DFT results

compound & symmetry & functional & remark & Pugh's ratio B/G & longitudinal sound velocity [km s⁻¹] & shear wave velocity [km s⁻¹] & Debye-averaged speed of sound [km s⁻¹] & Debye temperature T_D [K] & minimum phonon thermal conductivity [W m⁻¹ K⁻¹] & lab value \\
\hline
Sc5TaRh6 & Cmmm & DFT (r2SCAN) & metallic, and in good metals electrons carry most of the heat & 4.84 & 4.80 & 1.93 & 2.19 & 255 & 0.74 & - \\
URhSi & Pnma & DFT (r2SCAN) & metallic, and in good metals electrons carry most of the heat & 2.07 & 4.31 & 2.34 & 2.61 & 296 & 0.73 & - \\
Ba3Sn2S7 & P21/c & r²SCAN+rVV10 & - & 2.14 & 3.63 & 1.95 & 2.18 & 212 & 0.45 & - \\
Hf2N2Te & Immm & DFT (r2SCAN) & - & 2.10 & 4.76 & 2.57 & 2.87 & 319 & 0.77 & - \\
Sr2TbRuO6 & P21/c & DFT (r2SCAN) & - & 2.11 & 6.20 & 3.34 & 3.73 & 463 & 1.2 & - \\
Y6ScAl2 & C2/m & DFT (r2SCAN) & metallic, and in good metals electrons carry most of the heat & 1.83 & 4.53 & 2.55 & 2.83 & 278 & 0.58 & - \\
ScZrPd2Sn2 & R3m & DFT (r2SCAN) & metallic, and in good metals electrons carry most of the heat & 2.56 & 4.81 & 2.44 & 2.73 & 292 & 0.70 & - \\
La3RhGa3Ge2 & P-62m & DFT (r2SCAN) & metallic, and in good metals electrons carry most of the heat & 1.86 & 4.18 & 2.34 & 2.60 & 274 & 0.62 & - \\
Sr2NiIrGe2 & Ibam & r²SCAN+rVV10 & metallic, and in good metals electrons carry most of the heat & 1.26 & 3.26 & 2.02 & 2.23 & 230 & 0.49 & - \\
AgCoPdO4 & Imma & r²SCAN+U & - & 3.73 & 5.80 & 2.58 & 2.91 & 387 & 1.2 & - \\
LaY3Co & C2/m & DFT (r2SCAN) & metallic, and in good metals electrons carry most of the heat & 2.14 & 3.65 & 1.96 & 2.19 & 210 & 0.44 & - \\
TaV4Mo5 & P4/mmm & DFT (r2SCAN) & metallic, and in good metals electrons carry most of the heat & 3.73 & 5.76 & 2.56 & 2.89 & 350 & 1.0 & - \\
Sr3CoRuO6 & C2/c & r²SCAN+U & - & 1.95 & 5.75 & 3.18 & 3.54 & 442 & 1.2 & - \\
Hf4NiP & P4/mcc & DFT (r2SCAN) & metallic, and in good metals electrons carry most of the heat & 2.14 & 4.37 & 2.35 & 2.62 & 299 & 0.74 & - \\
Ti3CO2 & Fddd & DFT (r2SCAN) & metallic, and in good metals electrons carry most of the heat & 1.73 & 8.82 & 5.04 & 5.60 & 776 & 2.3 & - \\
C11H13CuN5O4 & P-1 & r²SCAN+rVV10 & - & 2.22 & 4.15 & 2.20 & 2.46 & 351 & 1.1 & - \\
SrNiIrB2 & I-4m2 & DFT (r2SCAN) & metallic, and in good metals electrons carry most of the heat & 1.44 & 4.97 & 2.98 & 3.30 & 399 & 1.0 & - \\
Cu4TiS4 & I-42m & DFT (r2SCAN) & - & 2.10 & 5.44 & 2.93 & 3.27 & 378 & 0.94 & - \\
C10H12N2O6SZn & C2/c & r²SCAN+rVV10 & - & 2.70 & 4.18 & 2.08 & 2.34 & 327 & 1.0 & - \\
Ag2CuSn & P4/mmm & DFT (r2SCAN) & metallic, and in good metals electrons carry most of the heat & 3.72 & 3.73 & 1.66 & 1.87 & 216 & 0.59 & - \\
4H(b)-TaSe2 & - & r²SCAN+rVV10 & metallic, and in good metals electrons carry most of the heat & 1.50 & 3.18 & 1.89 & 2.09 & 222 & 0.49 & TaSe2 (1T, commensurate CDW (star-of-David), triclinic AC stacking, P-1): Debye temperature 206 K (single crystal, calorimetric, specific heat) \\
RbNb(AsO4)2 & C2/m & DFT (r2SCAN) & - & 1.63 & 3.74 & 2.17 & 2.41 & 280 & 0.68 & - \\
LaMg2Pt & Cmcm & DFT (r2SCAN) & metallic, and in good metals electrons carry most of the heat & 2.19 & 3.90 & 2.08 & 2.32 & 241 & 0.55 & - \\
BaNi(PO4)2 & C2/m & r²SCAN+U & - & 1.54 & 5.93 & 3.50 & 3.87 & 495 & 1.3 & - \\
FeIn2Te4 & I-4 & r²SCAN+rVV10 & - & 1.93 & 2.98 & 1.65 & 1.84 & 170 & 0.34 & - \\
TiSbTe & Immm & DFT (r2SCAN) & metallic, and in good metals electrons carry most of the heat & 1.46 & 4.60 & 2.75 & 3.04 & 317 & 0.69 & - \\
Sc2Mg3Ni2 & Cmmm & DFT (r2SCAN) & metallic, and in good metals electrons carry most of the heat & 2.13 & 5.27 & 2.83 & 3.16 & 352 & 0.85 & - \\
2H-WS2 & P63/mmc & r²SCAN+rVV10 & - & 1.40 & 3.95 & 2.39 & 2.64 & 299 & 0.70 & WS2 (2M (monoclinic, 1T' layers), C2/m): Debye temperature 206.7 K (powder, calorimetric, heat capacity) \\
Rh4Sn3Sb & Pm & DFT (r2SCAN) & metallic, and in good metals electrons carry most of the heat & 2.76 & 4.52 & 2.24 & 2.51 & 282 & 0.71 & - \\
Y6C3OS2 & C2/m & DFT (r2SCAN) & - & 1.43 & 6.66 & 4.00 & 4.43 & 504 & 1.2 & - \\
LaPd6Te2 & I4mm & DFT (r2SCAN) & metallic, and in good metals electrons carry most of the heat & 3.96 & 3.63 & 1.58 & 1.78 & 195 & 0.51 & - \\
Ca2AlSi2 & P4/mbm & DFT (r2SCAN) & metallic, and in good metals electrons carry most of the heat & 1.19 & 7.28 & 4.58 & 5.04 & 540 & 1.2 & - \\